crystal, symmetry, functional, result, experiment
CrMnMoTi, "F4̄3m, No. 216", r2SCAN meta-GGA, distance to the convex hull 141 meV/atom; crystal binding energy relative to isolated atoms 4.22 eV/atom; density of states at the Fermi energy 0.56 per eV per atom; Sommerfeld parameter γ from the bare DOS at EF 5.28 mJ/(mol K²); mass per unit volume 7.78 g/cm3, -
Ta2Cr3Al, R-3m, r2SCAN meta-GGA, distance to the convex hull 75 meV/atom; crystal binding energy relative to isolated atoms 5.07 eV/atom; density of states at the Fermi energy 0.56 per eV per atom; Sommerfeld parameter γ from the bare DOS at EF 7.92 mJ/(mol K²); mass per unit volume 10.78 g/cm3; formation enthalpy with spin-orbit coupling -0.079 eV/atom, -
Pd2RhTe6, P-31m, r2SCAN+rVV10, distance to the convex hull 0.0 meV/atom; crystal binding energy relative to isolated atoms 3.70 eV/atom; density of states at the Fermi energy 0.32 per eV per atom; Sommerfeld parameter γ from the bare DOS at EF 6.84 mJ/(mol K²); mass per unit volume 8.21 g/cm3; formation enthalpy with spin-orbit coupling -0.391 eV/atom, -
La₄O₁₉Re₆, "I23, No. 197", r2SCAN meta-GGA, distance to the convex hull 0.0 meV/atom; crystal binding energy relative to isolated atoms 6.43 eV/atom; density of states at the Fermi energy 0.09 per eV per atom; Sommerfeld parameter γ from the bare DOS at EF 5.8 mJ/(mol K²); mass per unit volume 8.85 g/cm3; formation enthalpy with spin-orbit coupling -2.457 eV/atom, -
Ba₃Si, "Pnma, No. 62", r2SCAN+rVV10, distance to the convex hull 77 meV/atom; crystal binding energy relative to isolated atoms 3.15 eV/atom; density of states at the Fermi energy 0.43 per eV per atom; Sommerfeld parameter γ from the bare DOS at EF 4.04 mJ/(mol K²); mass per unit volume 4.15 g/cm3, -
MgCr6Ge6, Amm2, r2SCAN meta-GGA, distance to the convex hull 13 meV/atom; crystal binding energy relative to isolated atoms 3.57 eV/atom; density of states at the Fermi energy 0.25 per eV per atom; Sommerfeld parameter γ from the bare DOS at EF 7.8 mJ/(mol K²); mass per unit volume 6.39 g/cm3, -
RbMnHfS3, Cmcm, r2SCAN meta-GGA, distance to the convex hull 42 meV/atom; crystal binding energy relative to isolated atoms 4.72 eV/atom; density of states at the Fermi energy 0.21 per eV per atom; Sommerfeld parameter γ from the bare DOS at EF 2.94 mJ/(mol K²); mass per unit volume 4.94 g/cm3; formation enthalpy with spin-orbit coupling -1.517 eV/atom, -
Br₃Os₂Th₄, "P3̄m1, No. 164", r2SCAN+rVV10, distance to the convex hull 0.0 meV/atom; crystal binding energy relative to isolated atoms 6.33 eV/atom; density of states at the Fermi energy 0.55 per eV per atom; Sommerfeld parameter γ from the bare DOS at EF 11.61 mJ/(mol K²); mass per unit volume 9.61 g/cm3; formation enthalpy with spin-orbit coupling -1.074 eV/atom, -
CmPtP, P-6m2, r2SCAN meta-GGA, distance to the convex hull 0.0 meV/atom; crystal binding energy relative to isolated atoms 5.68 eV/atom; density of states at the Fermi energy 0.26 per eV per atom; Sommerfeld parameter γ from the bare DOS at EF 0.72 ×10⁻⁴ k_B/K per atom; mass per unit volume 13.2 g/cm3; net magnetic moment 7.17 μB per formula unit, -
In₂Pd₈S, "Immm, No. 71", r2SCAN meta-GGA, distance to the convex hull 49 meV/atom; crystal binding energy relative to isolated atoms 4.10 eV/atom; density of states at the Fermi energy 0.45 per eV per atom; Sommerfeld parameter γ from the bare DOS at EF 11.7 mJ/(mol K²); mass per unit volume 10.5 g/cm3, -
InLa₂Zn, "Fm3̄m, No. 225", r2SCAN meta-GGA, distance to the convex hull 32 meV/atom; crystal binding energy relative to isolated atoms 3.41 eV/atom; density of states at the Fermi energy 0.79 per eV per atom; Sommerfeld parameter γ from the bare DOS at EF 7.48 mJ/(mol K²); mass per unit volume 6.50 g/cm3, -
BCaNi₂, "P6₂22, No. 180", r2SCAN meta-GGA, distance to the convex hull 83 meV/atom; crystal binding energy relative to isolated atoms 4.66 eV/atom; density of states at the Fermi energy 0.49 per eV per atom; Sommerfeld parameter γ from the bare DOS at EF 4.64 mJ/(mol K²); mass per unit volume 5.29 g/cm3, -
AuMnNi, "Cmcm, No. 63", r2SCAN meta-GGA, distance to the convex hull 68 meV/atom; crystal binding energy relative to isolated atoms 3.97 eV/atom; density of states at the Fermi energy 0.38 per eV per atom; Sommerfeld parameter γ from the bare DOS at EF 2.67 mJ/(mol K²); mass per unit volume 12.16 g/cm3; formation enthalpy with spin-orbit coupling -0.222 eV/atom, -
orthorhombic manganese monophosphide (MnP), "Pnma, No. 62", r2SCAN meta-GGA, distance to the convex hull 0.0 meV/atom; crystal binding energy relative to isolated atoms 3.87 eV/atom; density of states at the Fermi energy 0.47 per eV per atom; Sommerfeld parameter γ from the bare DOS at EF 2.22 mJ/(mol K²); mass per unit volume 5.78 g/cm3, "Sommerfeld coefficient 8.3 mJ/(mol K²) (roughly), density 5.706 g/cm³ (X-ray)"
MoPt₆Rh₂, "P4₂/mnm, No. 136", r2SCAN meta-GGA, distance to the convex hull 0.0 meV/atom; crystal binding energy relative to isolated atoms 5.84 eV/atom; density of states at the Fermi energy 1.01 per eV per atom; Sommerfeld parameter γ from the bare DOS at EF 21.51 mJ/(mol K²); mass per unit volume 18.25 g/cm3; formation enthalpy with spin-orbit coupling -0.212 eV/atom, -
CeS₆Yb₃, "P2₁/m, No. 11", r2SCAN+rVV10, distance to the convex hull 24 meV/atom; crystal binding energy relative to isolated atoms 5.15 eV/atom; density of states at the Fermi energy 1.29 per eV per atom; Sommerfeld parameter γ from the bare DOS at EF 30.5 mJ/(mol K²); mass per unit volume 6.26 g/cm3; formation enthalpy with spin-orbit coupling -2.220 eV/atom, -
LaPt10Bi, Pmmm, r2SCAN meta-GGA, distance to the convex hull 48 meV/atom; crystal binding energy relative to isolated atoms 5.66 eV/atom; density of states at the Fermi energy 0.66 per eV per atom; Sommerfeld parameter γ from the bare DOS at EF 18.7 mJ/(mol K²); mass per unit volume 17.2 g/cm3; formation enthalpy with spin-orbit coupling -0.363 eV/atom, -
Cu3NpCl8, P-1, r2SCAN+rVV10, distance to the convex hull 56 meV/atom; crystal binding energy relative to isolated atoms 3.62 eV/atom; density of states at the Fermi energy 0.47 per eV per atom; Sommerfeld parameter γ from the bare DOS at EF 13.3 mJ/(mol K²); mass per unit volume 4.38 g/cm3; formation enthalpy with spin-orbit coupling -1.298 eV/atom, -
V13Cr3, Amm2, r2SCAN meta-GGA, distance to the convex hull 14 meV/atom; crystal binding energy relative to isolated atoms 4.44 eV/atom; density of states at the Fermi energy 1.13 per eV per atom; Sommerfeld parameter γ from the bare DOS at EF 42.6 mJ/(mol K²); mass per unit volume 6.48 g/cm3, -
Ag2Au2Al, Cmc21, r2SCAN meta-GGA, distance to the convex hull 65 meV/atom; crystal binding energy relative to isolated atoms 3.38 eV/atom; density of states at the Fermi energy 0.28 per eV per atom; Sommerfeld parameter γ from the bare DOS at EF 3.35 mJ/(mol K²); mass per unit volume 12.19 g/cm3; formation enthalpy with spin-orbit coupling -0.149 eV/atom, -
AgLa₂Rh, "P2₁/m, No. 11", r2SCAN meta-GGA, distance to the convex hull 0.0 meV/atom; crystal binding energy relative to isolated atoms 4.61 eV/atom; density of states at the Fermi energy 0.71 per eV per atom; Sommerfeld parameter γ from the bare DOS at EF 6.72 mJ/(mol K²); mass per unit volume 7.61 g/cm3, -
Ga₅Mg₂, "I4/mmm, No. 139", r2SCAN meta-GGA, distance to the convex hull 0.0 meV/atom; crystal binding energy relative to isolated atoms 2.65 eV/atom; density of states at the Fermi energy 0.23 per eV per atom; Sommerfeld parameter γ from the bare DOS at EF 3.78 mJ/(mol K²); mass per unit volume 5.09 g/cm3, -
NbNiTa, "Ima2, No. 46", r2SCAN meta-GGA, distance to the convex hull 3 meV/atom; crystal binding energy relative to isolated atoms 6.56 eV/atom; density of states at the Fermi energy 1.02 per eV per atom; Sommerfeld parameter γ from the bare DOS at EF 7.23 mJ/(mol K²); mass per unit volume 11.86 g/cm3; formation enthalpy with spin-orbit coupling -0.214 eV/atom, -
AmCsSe₂, "R3̄m, No. 166", r2SCAN+rVV10, distance to the convex hull 0.0 meV/atom; crystal binding energy relative to isolated atoms 3.97 eV/atom; density of states at the Fermi energy 0.66 per eV per atom; Sommerfeld parameter γ from the bare DOS at EF 6.20 mJ/(mol K²); mass per unit volume 6.59 g/cm3; formation enthalpy with spin-orbit coupling -1.800 eV/atom, -
GaTi₂, "Cmcm, No. 63", r2SCAN meta-GGA, distance to the convex hull 58 meV/atom; crystal binding energy relative to isolated atoms 4.47 eV/atom; density of states at the Fermi energy 0.60 per eV per atom; Sommerfeld parameter γ from the bare DOS at EF 4.23 mJ/(mol K²); mass per unit volume 5.62 g/cm3, -
MgPtZr, "Pnma, No. 62", r2SCAN meta-GGA, distance to the convex hull 36 meV/atom; crystal binding energy relative to isolated atoms 5.19 eV/atom; density of states at the Fermi energy 0.64 per eV per atom; Sommerfeld parameter γ from the bare DOS at EF 4.53 mJ/(mol K²); mass per unit volume 8.99 g/cm3; formation enthalpy with spin-orbit coupling -0.824 eV/atom, -
Ca2NiTaO6, P21/m, r2SCAN+U, distance to the convex hull 45 meV/atom; density of states at the Fermi energy 0.17 per eV per atom; Sommerfeld parameter γ from the bare DOS at EF 4.1 mJ/(mol K²); mass per unit volume 6.02 g/cm3; formation enthalpy with spin-orbit coupling -2.777 eV/atom, -
MnCoSb2, Pmma, r2SCAN meta-GGA, distance to the convex hull 106 meV/atom; crystal binding energy relative to isolated atoms 3.34 eV/atom; density of states at the Fermi energy 0.47 per eV per atom; Sommerfeld parameter γ from the bare DOS at EF 4.48 mJ/(mol K²); mass per unit volume 7.81 g/cm3; formation enthalpy with spin-orbit coupling -0.073 eV/atom, -
As₃BiGa₄, "P4̄3m, No. 215", r2SCAN+rVV10, distance to the convex hull 57 meV/atom; crystal binding energy relative to isolated atoms 3.26 eV/atom; density of states at the Fermi energy 0.001 per eV per atom; Sommerfeld parameter γ from the bare DOS at EF 0.024 mJ/(mol K²); mass per unit volume 6.02 g/cm3; formation enthalpy with spin-orbit coupling -0.265 eV/atom, -
Ge₄NiPt₃, "Pm, No. 6", r2SCAN meta-GGA, distance to the convex hull 5 meV/atom; crystal binding energy relative to isolated atoms 5.07 eV/atom; density of states at the Fermi energy 0.29 per eV per atom; Sommerfeld parameter γ from the bare DOS at EF 5.52 mJ/(mol K²); mass per unit volume 12.37 g/cm3; formation enthalpy with spin-orbit coupling -0.396 eV/atom, -
Ca₂Ge₄Pt₃Sc, "P4̄m2, No. 115", r2SCAN meta-GGA, distance to the convex hull 105 meV/atom; crystal binding energy relative to isolated atoms 4.92 eV/atom; density of states at the Fermi energy 0.47 per eV per atom; Sommerfeld parameter γ from the bare DOS at EF 11.2 mJ/(mol K²); mass per unit volume 8.50 g/cm3; formation enthalpy with spin-orbit coupling -0.838 eV/atom, -
B₂CLa, "Pbam, No. 55", r2SCAN meta-GGA, distance to the convex hull 77 meV/atom; crystal binding energy relative to isolated atoms 6.45 eV/atom; density of states at the Fermi energy 0.20 per eV per atom; Sommerfeld parameter γ from the bare DOS at EF 1.92 mJ/(mol K²); mass per unit volume 5.81 g/cm3, -